{"formula": "RaSr2SeBr4", "sg": "I4/mcm", "xc": "r²SCAN", "r2SCAN high-frequency relative permittivity": 3.93}
{"formula": "AlMoWTa", "sg": "F-43m", "xc": "r²SCAN", "second-order elastic constant C44 [GPa]": 111.0, "free-carrier plasma energy averaged over all directions [eV]": 5.433, "product of resistivity and electron mean free path, averaged over directions [10⁻¹⁶ Ω m²]": 7.065, "ν_H": 0.416}
{"formula": "AlCuHf2", "sg": "I4/mmm", "case": "constrained to the Ti2CuAl lattice", "xc": "GGA-PBEsol", "theoretical energy gap [eV]": 0.0}
{"formula": "NiCo3Si8", "sg": "Pm-3m", "case": "at 16 gigapascals", "xc": "GGA-PBE", "density of states N(E) averaged over approximately E_F ± 0.4 eV [states/eV per atom]": 0.273}
{"formula": "In2GeAs2", "sg": "Imm2", "xc": "r²SCAN", "magnetic moment per atom [Bohr magnetons per atom]": 0.0}
{"formula": "Cu2Y", "sg": "P6/mmm", "xc": "GGA-PBE", "D_calc [g/cm³]": 6.44, "cohesive energy per atom [eV per atom]": 4.01, "N(E_F) [per eV per atom]": 0.55}
{"formula": "Si2Te3I2", "sg": "P-1", "xc": "r2SCAN+D4", "magnetic moment per atom [Bohr magnetons per atom]": 0.0}
{"formula": "antifluorite Li2Te", "sg": "Fm-3m", "case": "+2.4% uniaxial strain along [111]", "xc": "mBJ", "average electron effective mass [m0]": 0.39}
{"formula": "Ta5Ni2Ge3", "sg": "P4/mbm", "xc": "r²SCAN", "formation energy per atom [eV per atom]": -0.3}
{"formula": "Sn4Mo3Y2", "sg": "P2_1/c", "case": "wavelength: 190, thickness: 10", "xc": "r²SCAN", "minimum plasma energy over polarizations [eV]": 1.35, "ω_p,mid/ω_p,max (principal values)": 0.93, "reflectance R at λ = 190 nm [%]": 46, "−ε′/ε″ (190 nm)": 0.19, "L*": 75, "a* value": -1}
{"formula": "BiCoZr", "sg": "F-43m", "xc": "r²SCAN", "V/N [Å³ per atom]": 20}
{"formula": "bcc Li", "observed": "volume 21.61 Å³/atom (293 K, diffraction)", "xc": "SCAN", "V/N [Å³ per atom]": 21}